DFT results

[DFT-r2SCAN] Ni₃Cu (Pmmm): formation energy relative to the convex hull = 44 meV atom⁻¹, cohesive energy (E_coh) = 4.42 eV per atom, density of states at the Fermi energy = 1.08 per eV per atom, Sommerfeld parameter γ from the bare DOS at E_F = 10.16 mJ/(mol K²), mass per unit volume = 9.28 g/cc
[DFT-r2SCAN] Pu₃V₂N₆ (I4/mmm): formation energy relative to the convex hull = 0.0 meV atom⁻¹, cohesive energy (E_coh) = 5.82 eV per atom, density of states at the Fermi energy = 0.42 per eV per atom, Sommerfeld parameter γ from the bare DOS at E_F = 10.8 mJ/(mol K²), mass per unit volume = 11.06 g/cc, formation energy per atom including spin-orbit coupling = -1.478 eV per atom
[DFT-r2SCAN] Pt₆GaSb (P4/mmm): formation energy relative to the convex hull = 47 meV atom⁻¹, cohesive energy (E_coh) = 5.26 eV per atom, density of states at the Fermi energy = 0.38 per eV per atom, Sommerfeld parameter γ from the bare DOS at E_F = 7.20 mJ/(mol K²), mass per unit volume = 17.94 g/cc, formation energy per atom including spin-orbit coupling = -0.288 eV per atom
[DFT-r2SCAN] Lu15ZrO24 (C2): formation energy relative to the convex hull = 31 meV atom⁻¹, cohesive energy (E_coh) = 7.27 eV per atom, density of states at the Fermi energy = 0.18 per eV per atom, Sommerfeld parameter γ from the bare DOS at E_F = 16.8 mJ/(mol K²), mass per unit volume = 9.28 g/cc
[DFT-PBEsol] MgIn₂GeO₆ (R3̄): lowest zone-center optical phonon frequency (negative if imaginary) = 107.3 cm⁻¹, orientationally averaged electronic relative permittivity ε_r,∞ = 4.481, coefficient of linear expansion at room temperature averaged over the three principal axes = 3.204 ppm/K, Grüneisen coefficient at a temperature of 300 K = 0.445, molar heat capacity at constant pressure and 300 K = 191.6 J/(mol K), S_298.15 = 188.8 J/(mol K)
[r²SCAN+U] orthorhombic Ni₄Nb₂O₉ (Pbcn): C_V,m at 50 K = 30 J/(mol K), C_V,m at 100 K = 106 J/(mol K), C_V,m at 200 K = 226 J/(mol K), C_V,m at 298 K = 286 J/(mol K), C_V,m at 600 K = 346 J/(mol K), C_V,m at 1000 K = 364 J/(mol K)
[r²SCAN, quasi-harmonic to first order, at constant pressure, with the electrons' part, if any] Zn2CoTa2O8 (C2/c): r2SCAN-calculated heat capacity Cp at room temperature = 250 J/(mol K)
[PBEsol+DMFT] K2NiF4-type Sr₂CrO₄: electronic specific heat coefficient C_el/T = 49.553 mJ/(mol K²)
[DFT-r2SCAN] BaFeRhAs₂ (I4̄m2): formation energy relative to the convex hull = 39 meV atom⁻¹, cohesive energy (E_coh) = 4.35 eV per atom, density of states at the Fermi energy = 0.72 per eV per atom, Sommerfeld parameter γ from the bare DOS at E_F = 8.50 mJ/(mol K²), mass per unit volume = 6.91 g/cc
[r²SCAN+rVV10] Ni2VTe2Se (P21/m): formation energy relative to the convex hull = 66 meV atom⁻¹, cohesive energy (E_coh) = 4.17 eV per atom, density of states at the Fermi energy = 0.40 per eV per atom, Sommerfeld parameter γ from the bare DOS at E_F = 5.64 mJ/(mol K²), mass per unit volume = 6.52 g/cc, formation energy per atom including spin-orbit coupling = -0.423 eV per atom
[DFT-r2SCAN] TiTaFe₂Ir₂Al₂ (P4̄m2): formation energy relative to the convex hull = 5 meV atom⁻¹, cohesive energy (E_coh) = 6.12 eV per atom, density of states at the Fermi energy = 0.25 per eV per atom, Sommerfeld parameter γ from the bare DOS at E_F = 4.80 mJ/(mol K²), mass per unit volume = 11.74 g/cc, formation energy per atom including spin-orbit coupling = -0.690 eV per atom
[DFT-r2SCAN] Sr₃Ga₄O₉ (P1̄): S_vib(50 K) = 30 J/(mol K), S_vib(100 K) = 104 J/(mol K), S_vib(200 K) = 246 J/(mol K), S_vib(298 K) = 360 J/(mol K), S_vib(600 K) = 602 J/(mol K), S_vib(1000 K) = 797 J/(mol K)
[DFT-r2SCAN] La₂Rh₃Ir₃B₄ (P2/m): formation energy relative to the convex hull = 47 meV atom⁻¹, cohesive energy (E_coh) = 6.58 eV per atom, density of states at the Fermi energy = 0.41 per eV per atom, Sommerfeld parameter γ from the bare DOS at E_F = 11.6 mJ/(mol K²), mass per unit volume = 12.13 g/cc, formation energy per atom including spin-orbit coupling = -0.712 eV per atom
[DFT-r2SCAN] BaAg₆P₂ (P4/mmm): formation energy relative to the convex hull = 59 meV atom⁻¹, cohesive energy (E_coh) = 3.17 eV per atom, density of states at the Fermi energy = 0.24 per eV per atom, Sommerfeld parameter γ from the bare DOS at E_F = 5.04 mJ/(mol K²), mass per unit volume = 7.72 g/cc
[DFT (LDA)] rock-salt strontia (SrO) (Fm3̄m): coefficient of linear expansion at room temperature averaged over the three principal axes = 11.27 ppm/K, Grüneisen coefficient at a temperature of 300 K = 1.558, molar heat capacity at constant pressure and 300 K = 45.30 J/(mol K), S_298.15 = 53.18 J/(mol K) [measured: linear thermal expansion coefficient 13.53 10⁻⁶/K (cubic, 298 to 1273 K), Grüneisen parameter 1.743 (rock salt, 298 K, thermodynamic, from expansion, bulk modulus and heat capacity), heat capacity 44.8 J/(mol K) (298.15 K), standard entropy 54.4 J/(mol K) (298.15 K, evaluated compilation)]
[DFT-r2SCAN] Ti₂Ag (Cmcm): formation energy relative to the convex hull = 63 meV atom⁻¹, cohesive energy (E_coh) = 4.06 eV per atom, density of states at the Fermi energy = 0.83 per eV per atom, Sommerfeld parameter γ from the bare DOS at E_F = 5.88 mJ/(mol K²), mass per unit volume = 6.56 g/cc